First-principles data

| Formula | Space group | Case | Theory | Result | lab value |
|---|---|---|---|---|---|
| β-brass (CuZn) | Pm-3m | - | SCAN | stiffness matrix element C33 145 GPa; stiffness matrix element C44 101 GPa; stiffness matrix element C66 101 GPa | C44 82.4 GPa (experiment) |
| HfRuIn5 | P4/mmm | - | DFT (PBEsol) | stiffness matrix element C33 144.1 GPa; stiffness matrix element C44 42.17 GPa; polycrystalline Poisson's ratio ν (Hill average) 0.333; polycrystalline longitudinal sound velocity 3.925 km/s; transverse sound velocity vt of the polycrystalline aggregate 1.966 km/s; Debye temperature from elastic wave velocities 237.7 K | - |
| Zr6CuAuAl4 | I4/mmm | - | r2SCAN meta-GGA | stiffness matrix element C33 169.3 GPa; stiffness matrix element C44 89.94 GPa; polycrystalline Poisson's ratio ν (Hill average) 0.295; polycrystalline longitudinal sound velocity 5.281 km/s; transverse sound velocity vt of the polycrystalline aggregate 2.848 km/s; Debye temperature from elastic wave velocities 355.6 K | - |
| cobalt(II) bromide (CoBr2) | P-3m1 | - | LAK | stiffness matrix element C33 26.3 GPa; stiffness matrix element C44 4.3 GPa; stiffness matrix element C66 17.6 GPa | - |
| alpha-bismuth triborate | - | - | vdW-DF2 | stiffness matrix element C33 113 GPa; stiffness matrix element C44 14.4 GPa; stiffness matrix element C66 65.2 GPa | - |
| InAl3N2P2 | P3m1 | - | HSE06 hybrid DFT | stiffness matrix element C33 263.3 GPa; stiffness matrix element C44 47.56 GPa; polycrystalline Poisson's ratio ν (Hill average) 0.293; empirically predicted hardness HV 8.130 GPa; polycrystalline longitudinal sound velocity 7.058 km/s; transverse sound velocity vt of the polycrystalline aggregate 3.819 km/s | - |
| Cs2MgSnTe4 | I-42m | - | r2SCAN meta-GGA | stiffness matrix element C33 47.64 GPa; stiffness matrix element C44 8.54 GPa; polycrystalline Poisson's ratio ν (Hill average) 0.258; polycrystalline longitudinal sound velocity 2.469 km/s; transverse sound velocity vt of the polycrystalline aggregate 1.410 km/s; Debye temperature from elastic wave velocities 136.0 K | - |
| Cu3SbSe4 | I-42m | - | r²SCAN+D3 | stiffness matrix element C33 87.8 GPa; stiffness matrix element C44 33.3 GPa; stiffness matrix element C66 31.6 GPa | - |
| WC-type niobium nitride | - | at 2.5 GPa | DFT (PBEsol) | stiffness matrix element C33 828.5 GPa; stiffness matrix element C44 240.4 GPa; polycrystalline Poisson's ratio ν (Hill average) 0.227; polycrystalline longitudinal sound velocity 8.864 km/s; transverse sound velocity vt of the polycrystalline aggregate 5.267 km/s; Debye temperature from elastic wave velocities 791.3 K | NbN (hexagonal epsilon-NbN, P63/mmc) at ambient pressure: Poisson's ratio 0.272 (ceramic, 300 K, ultrasonic interferometry), longitudinal speed of sound 8.77 km/s (ceramic, 300 K, ultrasonic interferometry), transverse speed of sound 4.91 km/s (ceramic, 300 K, ultrasonic interferometry), Debye temperature 738 K (ceramic, 300 K, from elastic constants, ultrasonic interferometry) |
| MoPt2Al4 | R-3m | - | r2SCAN meta-GGA | stiffness matrix element C33 274.1 GPa; stiffness matrix element C44 71.53 GPa; polycrystalline Poisson's ratio ν (Hill average) 0.309; polycrystalline longitudinal sound velocity 5.469 km/s; transverse sound velocity vt of the polycrystalline aggregate 2.875 km/s; Debye temperature from elastic wave velocities 383.2 K | - |
| LiAg2SbSe4 | P-42m | - | r2SCAN meta-GGA | stiffness matrix element C33 18.27 GPa; stiffness matrix element C44 2.99 GPa; polycrystalline Poisson's ratio ν (Hill average) 0.317; polycrystalline longitudinal sound velocity 2.015 km/s; transverse sound velocity vt of the polycrystalline aggregate 1.044 km/s; Debye temperature from elastic wave velocities 106.6 K | - |
| H-phase Ti2AlC | - | - | vdW-DF2 | stiffness matrix element C33 248 GPa; stiffness matrix element C44 98.2 GPa; stiffness matrix element C66 107 GPa | - |